Crystal	Symmetry	System	Method	Result	expt.
hexagonal Na3Sb	-	-	PBE+D3(BJ)	conduction-band effective mass 0.08 m_0	-
NaCl-type RbI	-	pressure: 2 GPa	DFT-PBEsol	volume 43 A^3/atom	RbI (Fm-3m) at ambient pressure: volume = 49.47 Å³/atom (diffraction)
MgLiAs	F-43m	-	HSEsol	calculated band gap 1.9 eV	-
rock salt ZrN	-	-	DFT-PBEsol	volume 12 A^3/atom	volume = 11.99 Å³/atom (diffraction)
MgPd2H2	I4/mmm	-	DFT (r2SCAN)	theoretical density 7.68 g/cm^3; cohesive energy E_c 3.18 eV/atom; DOS at the Fermi level 0.219 per eV per atom	-
RhCrF6	R-3	-	DFT-PBE	theoretical density 4.52 g/cm^3; energy relative to the most stable decomposition products 15 meV per atom; cohesive energy E_c 4.17 eV/atom	-
BiYTe	P4/nmm	-	optB86b-vdW	enthalpy of formation -1.1 eV/atom	-
AuPt	R-3m	-	DFT (r2SCAN)	phonon contribution to the resistivity at room temperature along the best-conducting axis 3.17 μΩ cm; maximum-to-minimum directional resistivity ratio 1.50; phonon-limited resistivity at 77 K from the Ziman formula (r2SCAN) 0.82 μΩ cm; r2SCAN relative temperature coefficient of the electron-phonon resistivity, d(ln ρ)/dT, at room temperature 0.346 % per K; r2SCAN Drude scattering time τ at room temperature 24.2 fs; ħω_p (r²SCAN) 7.03 eV	-
HfSnO4	Cmmm	-	DFT-PBEsol	polycrystalline transverse sound velocity 3.440 km s⁻¹; Debye characteristic temperature from elastic data 495.4 K	-
ordered ZnS0.5Se0.5	P-4m2	(001)-plane biaxial strain: -3%	DFT-PBEsol	polycrystalline transverse sound velocity 2.474 km s⁻¹; Debye characteristic temperature from elastic data 303.6 K	-
Ga3Co5	P4/mmm	double counting: fixed, kelvin: 300	PBEsol+DMFT at 300 K with a fixed double counting, paramagnetic	band gap of the paramagnetic state from DMFT 0.0 eV; effective mass enhancement from dynamical mean-field theory 3.1; linear specific-heat coefficient γ (DMFT, per f.u.) 146.7 mJ/(mol K²); DMFT long-time local moment along one axis in the paramagnetic state, maximum over sites 0.7 μ_B; largest equal-time local moment along one axis in DMFT 1.56 μ_B	-
perovskite KMgF3	Pm-3m	-	hybrid DFT (HSE06)	calculated E_g (direct) 9.91 eV	-